{"compound": "V3B2(100) on a SnF3(110) substrate", "method": "r2SCAN+rVV10 with HSE06 band edges", "remark": "this method failed a lab check: a barrier's change between two metals on one substrate", "n-type SBH [eV]": 1.21, "p-type SBH [eV]": 2.76}
{"compound": "tetragonal I5 K2 Mn1", "space_group": "I4mm, no. 107", "method": "GGA-PBEsol", "net magnetic moment μ [μB/atom]": 0.50}
{"compound": "Zr2C", "space_group": "C2/m", "system": "S substituting for C, 1 in 12", "method": "HSEsol", "density of electronic states g(E) within roughly 0.4 eV on either side of the Fermi level [states/eV per atom]": 0.483}
{"compound": "rhombohedral Fe1 Mn3 O24 P6", "space_group": "R3, no. 146", "method": "HSE06 hybrid DFT", "computed spin-resolved band gap (one channel) [eV]": 3.23}
{"compound": "orthorhombic Au1 Ba2 Sr1", "space_group": "Cmcm, no. 63", "method": "r2SCAN meta-GGA", "atomic volume [Å³/atom]": 46.1}
{"compound": "orthorhombic Ge3 Ti2 Zn1", "space_group": "Amm2, no. 38", "method": "r2SCAN meta-GGA", "ε2^inter(0.5 eV)": 54, "ε2^inter(0.75 eV)": 30, "ε2^inter(1 eV)": 25, "ε2^inter(1.25 eV)": 24, "ε2^inter(1.5 eV)": 24, "ε2^inter(2 eV)": 24}
{"compound": "orthorhombic Cs2 Ge3 Te8 Zn1", "space_group": "P212121, no. 19", "method": "PBE+D3", "atomic volume [Å³/atom]": 35.1, "measured": "volume = 35.86 Å³/atom (293 K, diffraction)"}
{"compound": "monoclinic F6 In1 Sb1", "space_group": "C2/m, no. 12", "method": "r2SCAN meta-GGA", "first-order pressure coefficient of the electronic gap [meV/GPa]": 83.6, "computed slope of Eg versus the natural logarithm of volume [eV]": -1.22, "computed slope of the minimum direct gap vs. ln(V/V0) [eV]": -0.38, "bulk modulus [GPa]": 14.5}